We ran GGA-PBE on the (100) facet of tetragonal GaAl2NP2 [I-4m2] (3.7 Å thin film) and found that its surface formation energy is 0.63 J m⁻².

We ran r²SCAN+rVV10 on orthorhombic SrNb2Se4 [Pmn21] and found that its calculated Eg^dir is 1.02 eV.

When a sheet of monoclinic InSe [C2/m] (2 layers) is calculated with PBE+D3(BJ), the cleavage energy is 0.51 J m⁻².

When orthorhombic Cs2SiAs2 [Ibam] is calculated with r²SCAN+rVV10, the mass density is 4.22 g/cm³, the formation energy with respect to competing phases is -95 meV per atom and the crystal binding energy relative to isolated atoms is 3.12 eV/atom.

We ran HSE06 on monoclinic Ca3Ho4O9 [C2/m] (remark: 4f levels left out) and found that its calculated VBM–CBM gap is 4.85 eV.

In the lab, unstrained CoSi2 (fluorite, Fm-3m) shows a resistivity of 15 μΩ cm (298 K, approximate). When fluorite-type cobalt disilicide (+1.5% [001] uniaxial strain) is calculated with GGA-PBEsol, the min. optical phonon freq. at Γ (imag. as negative) is 324.6 cm-1, the 300 K lattice-scattering resistivity in the basal plane is 9.430 μΩ cm, the phonon-limited electrical resistivity ρc at 300 K is 8.998 μΩ cm, the electron-phonon coupling parameter is 0.383 and the electron mean free path at 300 K is 10.62 nm.

When Ba2SeF2 [P-3m1] is calculated with r²SCANh, the magnetic moment per atom is 0.00 μB per atom.

When zinc-blende MnSe [F-43m] is calculated with r²SCAN+rVV10, the magnetic moment per atom is 0.00 μB per atom.

Experiment gives unstrained SrCl2 (Fm-3m) a refractive index of 1.6. Experiment gives unstrained SrCl2 (fluorite, Fm-3m) an electronic permittivity of 2.7 (80 K). We ran GGA-PBE on fluorite-type strontium chloride (+2% (001) biaxial strain) and found that its min. optical phonon freq. at Γ (imag. as negative) is 114.4 cm-1, its average high-frequency dielectric constant is 2.838, its polarization-averaged long-wavelength refractive index is 1.685 and its optical birefringence (extraordinary minus ordinary) is -0.005.

When cubic LiRh2P [Fm-3m] is calculated with r²SCAN, quasi-harmonic to first order, the r²SCAN orientation-averaged coefficient of linear thermal expansion at 300 K is 13.5 ppm/K, the average linear thermal expansion coefficient from 300 to 1000 K calculated with r2SCAN is 14.7 ppm/K, the average Grüneisen parameter at 300 K (r2SCAN) is 2.62 and the (∂P/∂T)_V at 300 K (r2SCAN) is 8.12 MPa/K.

When O3-lithium cobalt oxide is calculated with LDA, the harmonic average of the effective mass of holes over crystal directions is 3.855 m_0.

We ran GGA-PBEsol on tetragonal NbRuPtCu [P4mm] and found that its volume per atom is 14.4 Å³ per atom.

In experiments on Al0.5In0.5P (alloy, F-43m), the smallest direct gap is 2.69 eV (film, 5 K). We ran HSE06@PBE on InAlP2 [P-4m2] (-2.4% uniaxial strain along [100]) and found that its calculated VBM–CBM gap is 2.05 eV.

We ran GGA-PBEsol on alpha-cesium lead iodide (at a pressure of 2 GPa) and found that its min. optical phonon freq. at Γ (imag. as negative) is -26.70 cm-1.

As measured, LaOF (R-3m) has a volume of 15.96 Å³/atom (diffraction). We ran optB86b-vdW on rhombohedral lanthanum oxyfluoride [R-3m] and found that its volume per atom is 16.7 Å³ per atom.

We ran GGA-PBE on antifluorite sodium selenide [Fm-3m] (at a pressure of 3 GPa) and found that its calculated direct band gap is 2.402 eV.

We ran G₀W₀@r²SCAN (with r²SCAN's spin-orbit coupling added) on rhombohedral NaLu2TaO6 [R3] and found that its calculated lowest direct energy gap at the G0W0 level including spin–orbit interaction is 6.11 eV and its calculated G0W0+SOC direct–fundamental gap difference is 0.06 eV.

We ran PET-OMAD-S (machine-learned potential) on S_Te in trigonal NiTeSe [P3m1] (1 in every 9 substituted) and found that its substitutional energy is -0.16 eV.

When monoclinic TaSbIF7 [P21] is calculated with HSE06, the calculated VBM–CBM gap is 4.42 eV.

When the (110) facet of orthorhombic CuSn4 [Ccce] (8.3 Å thin film) is calculated with PET-OMat-S (machine-learned potential), the surface formation energy is 0.41 J m⁻².

We ran r²SCAN on tetragonal UAsN [P4/nmm] and found that its energy released on reaction with ice is 1.11 eV per molecule.

We ran r²SCAN+rVV10 on monoclinic Rb2Sc2SnSe5 [P21/m] and found that its volume per atom is 30.7 Å³ per atom.

When triclinic FeTcF7 [P-1] (transition: Néel) is calculated with PBE force theorem, the Curie–Weiss temperature from the magnetic force theorem is -708 K, the magnon bandwidth W (force theorem) is 128 meV and the spin-wave velocity c from force-theorem calculations is 42.8 km s⁻¹.

We ran r²SCAN on SrCuO2 [Cmcm] and found that its largest atomic magnetic moment is 0.50 Bohr magnetons and its E(lowest non-FM order) − E(FM) is -87 meV per magnetic atom.

When monoclinic Sr2HoSbO6 [P21/c] is calculated with r²SCAN, the formation enthalpy is -2.97 eV/atom.

When orthorhombic CsZnAs [Cmcm] is calculated with r²SCAN+rVV10, the formation enthalpy is -0.45 eV/atom.

We ran r²SCAN+rVV10 on cubic Li2AuSb [F-43m] and found that its mass density is 7.96 g/cm³, its formation energy with respect to competing phases is 1 meV per atom, its crystal binding energy relative to isolated atoms is 3.02 eV/atom and its density of states at the Fermi level is 0.05 per eV per atom.

When cubic SrRhTl3 [Pm-3m] is calculated with r²SCAN, the magnetic moment per atom is 0.00 μB per atom.

When CaBeSi [P-6m2] is calculated with r²SCAN with the coupling to phonons, the electronic specific heat coefficient γ calculated with r2SCAN is 3.46 mJ/(mol K²).

When YRuSi [Pnma] is calculated with r²SCAN, the shear elastic modulus is 55 GPa and the E-modulus is 146 GPa.

When InAl2As2Sb [I-4m2] is calculated with r²SCAN, the formation enthalpy is -0.41 eV/atom.

We ran a study of an altermagnet's splitting in HSE06 (with r²SCAN's k-mesh correction) on orthorhombic Fe2GeSe4 [Pmn21] (remark: from a coarse k-mesh) and found that its average altermagnetic spin splitting (HSE06) is 0.024 eV.